According to r2SCAN+rVV10, MnAg2P2S6 (space group C2/c, #15) has a principal component of the electric field gradient at the phosphorus site of -0.87 ×10²¹ V/m² and a P quadrupolar asymmetry parameter ηQ of 0.28.

According to r²SCAN, Ga3PtRh (space group Immm, #71) has a principal component of the electric field gradient at the rhodium site of -6.28 ×10²¹ V/m² and a Rh quadrupolar asymmetry parameter ηQ of 0.03.

At the r²SCAN level, AuTi4SbN2 (space group P-6m2, #187) shows a principal component of the electric field gradient at the antimony site of -24.7 ×10²¹ V/m², a Sb quadrupolar asymmetry parameter ηQ of 0.00, a magnitude of CQ(Sb) of 324 MHz, a highest ν_NQR(Sb) of 97.3 MHz, a principal component of the electric field gradient at the nitrogen site of -0.34 ×10²¹ V/m² and a N quadrupolar asymmetry parameter ηQ of 0.00.

At the r²SCAN level, CaTaNbO6 (space group P-31c) shows a principal component of the electric field gradient at the oxygen site of 0.88 ×10²¹ V/m², an O quadrupolar asymmetry parameter ηQ of 0.12, a magnitude of CQ(O) of 0.543 MHz and a highest ν_NQR(O) of 0.163 MHz.

At the r2SCAN+rVV10 level, C16H28CoN10O10 (space group P-1, #2) shows a principal component of the electric field gradient at the cobalt site of 11.4 ×10²¹ V/m², a Co quadrupolar asymmetry parameter ηQ of 0.61, a magnitude of CQ(Co) of 116 MHz and a highest ν_NQR(Co) of 23.9 MHz.

According to r²SCAN, MnLi2SiS4 (space group I-4, #82) has a principal component of the electric field gradient at the sulfur site of 11.3 ×10²¹ V/m², a S quadrupolar asymmetry parameter ηQ of 0.32, a magnitude of CQ(S) of 18.9 MHz and a highest ν_NQR(S) of 9.60 MHz.

At the r²SCAN level, AuPdHf (space group Cmmm, #65) shows a principal component of the electric field gradient at the palladium site of -8.68 ×10²¹ V/m², a Pd quadrupolar asymmetry parameter ηQ of 0.29, a magnitude of CQ(Pd) of 139 MHz and a highest ν_NQR(Pd) of 40.9 MHz.

At the r2SCAN+rVV10 level, RbBeI3 (space group C2/m) shows a principal component of the electric field gradient at the rubidium site of 1.49 ×10²¹ V/m², a Rb quadrupolar asymmetry parameter ηQ of 0.46, a magnitude of CQ(Rb) of 4.83 MHz, a highest ν_NQR(Rb) of 2.50 MHz, a principal component of the electric field gradient at the beryllium site of -0.157 ×10²¹ V/m² and a Be quadrupolar asymmetry parameter ηQ of 0.71.

At the r²SCAN level, LiSn3SbP6O24 (space group R3, #146) shows a principal component of the electric field gradient at the lithium site of 0.00 ×10²¹ V/m², a principal component of the electric field gradient at the antimony site of 0.38 ×10²¹ V/m², a Sb quadrupolar asymmetry parameter ηQ of 0.00, a magnitude of CQ(Sb) of 5.03 MHz and a highest ν_NQR(Sb) of 1.51 MHz.

At the r²SCAN level, Zn2Pd3Mn (space group P4/mmm, #123) shows a principal component of the electric field gradient at the manganese site of -1.81 ×10²¹ V/m², a Mn quadrupolar asymmetry parameter ηQ of 0.00, a magnitude of CQ(Mn) of 14.4 MHz, a highest ν_NQR(Mn) of 4.33 MHz, a principal component of the electric field gradient at the zinc site of -1.70 ×10²¹ V/m² and a Zn quadrupolar asymmetry parameter ηQ of 0.00.

At the r2SCAN+rVV10 level, HgSnSe (space group Cmcm) shows a principal component of the electric field gradient at the tin site of 15.4 ×10²¹ V/m², a Sn quadrupolar asymmetry parameter ηQ of 0.60, a principal component of the electric field gradient at the selenium site of 5.73 ×10²¹ V/m² and a Se quadrupolar asymmetry parameter ηQ of 0.01.

At the r²SCAN level, Cs2TeOF4 (space group Cmcm) shows a principal component of the electric field gradient at the tellurium site of -82.1 ×10²¹ V/m², a Te quadrupolar asymmetry parameter ηQ of 0.01, a principal component of the electric field gradient at the oxygen site of 12.7 ×10²¹ V/m², an O quadrupolar asymmetry parameter ηQ of 0.06, a magnitude of CQ(O) of 7.88 MHz and a highest ν_NQR(O) of 2.36 MHz.

According to r²SCAN, Al2Ga2CaBa (space group P-3m1, #164) has a principal component of the electric field gradient at the aluminum site of 2.31 ×10²¹ V/m², an Al quadrupolar asymmetry parameter ηQ of 0.00, a magnitude of CQ(Al) of 8.19 MHz and a highest ν_NQR(Al) of 2.46 MHz.

At the r²SCAN level, Li8PbSn2 (space group R-3m) shows a principal component of the electric field gradient at the lead site of -24.4 ×10²¹ V/m², a Pb quadrupolar asymmetry parameter ηQ of 0.00, a principal component of the electric field gradient at the tin site of 6.62 ×10²¹ V/m² and a Sn quadrupolar asymmetry parameter ηQ of 0.00.

According to r²SCAN, Zn4Ni15Zr (space group P4/mmm, #123) has a principal component of the electric field gradient at the zirconium site of 0.01 ×10²¹ V/m².

At the r2SCAN+rVV10 level, C30H22N2O2S4 (space group P-1) shows a principal component of the electric field gradient at the oxygen site of -13.6 ×10²¹ V/m², an O quadrupolar asymmetry parameter ηQ of 0.16, a magnitude of CQ(O) of 8.40 MHz, a highest ν_NQR(O) of 2.51 MHz, a principal component of the electric field gradient at the nitrogen site of -6.32 ×10²¹ V/m² and a N quadrupolar asymmetry parameter ηQ of 0.03.

At the r²SCAN level, ZnLa2O4 (space group C2/m, #12) shows a principal component of the electric field gradient at the zinc site of -16.6 ×10²¹ V/m², a Zn quadrupolar asymmetry parameter ηQ of 0.06, a magnitude of CQ(Zn) of 49.0 MHz and a highest ν_NQR(Zn) of 14.7 MHz.

At the r²SCAN level, Pd2Ca4N (space group I4/mmm, #139) shows a principal component of the electric field gradient at the nitrogen site of 1.99 ×10²¹ V/m², a N quadrupolar asymmetry parameter ηQ of 0.00, a magnitude of CQ(N) of 0.984 MHz and a highest ν_NQR(N) of 0.738 MHz.

At the r²SCAN level, ReK4CsO6 (space group C2/m, #12) shows a principal component of the electric field gradient at the cesium site of -27.9 ×10²¹ V/m², a Cs quadrupolar asymmetry parameter ηQ of 0.21, a magnitude of CQ(Cs) of 2.32 MHz, a highest ν_NQR(Cs) of 0.494 MHz, a principal component of the electric field gradient at the rhenium site of 2.15 ×10²¹ V/m² and a Re quadrupolar asymmetry parameter ηQ of 0.54.

At the r2SCAN+rVV10 level, Th2NaRb3S6 (space group C2/m, #12) shows a principal component of the electric field gradient at the sodium site of 0.36 ×10²¹ V/m², a Na quadrupolar asymmetry parameter ηQ of 0.39, a magnitude of CQ(Na) of 0.913 MHz, a highest ν_NQR(Na) of 0.468 MHz, a principal component of the electric field gradient at the thorium site of 10.7 ×10²¹ V/m² and a Th quadrupolar asymmetry parameter ηQ of 0.11.

At the r²SCAN level, AlCrSi (space group Fdd2, #43) shows a principal component of the electric field gradient at the chromium site of -1.95 ×10²¹ V/m², a Cr quadrupolar asymmetry parameter ηQ of 0.23, a magnitude of CQ(Cr) of 7.09 MHz, a highest ν_NQR(Cr) of 3.57 MHz, a principal component of the electric field gradient at the aluminum site of -1.99 ×10²¹ V/m² and an Al quadrupolar asymmetry parameter ηQ of 0.05.

According to r²SCAN, NiTeSe (space group Pmn21, #31) has a principal component of the electric field gradient at the selenium site of 31.8 ×10²¹ V/m² and a Se quadrupolar asymmetry parameter ηQ of 0.21.

At the r²SCAN level, Mg2Pd2In (space group R-3m) shows a principal component of the electric field gradient at the magnesium site of 0.35 ×10²¹ V/m², a Mg quadrupolar asymmetry parameter ηQ of 0.00, a magnitude of CQ(Mg) of 1.70 MHz, a highest ν_NQR(Mg) of 0.510 MHz, a principal component of the electric field gradient at the palladium site of -4.92 ×10²¹ V/m² and a Pd quadrupolar asymmetry parameter ηQ of 0.00.

At the r²SCAN level, alpha-Ga2O3 (space group R-3c) shows a principal component of the electric field gradient at the gallium site of 2.62 ×10²¹ V/m², a Ga quadrupolar asymmetry parameter ηQ of 0.00, a magnitude of CQ(Ga) of 10.8 MHz, a highest ν_NQR(Ga) of 5.41 MHz, a principal component of the electric field gradient at the oxygen site of -5.18 ×10²¹ V/m² and an O quadrupolar asymmetry parameter ηQ of 0.61. As measured, Ga2O3 (C2/m) has a quadrupole coupling of 17.4 MHz (for Ga, for ⁶⁹Ga at the four-coordinate site, the larger coupling, by solid-state NMR, on a powder).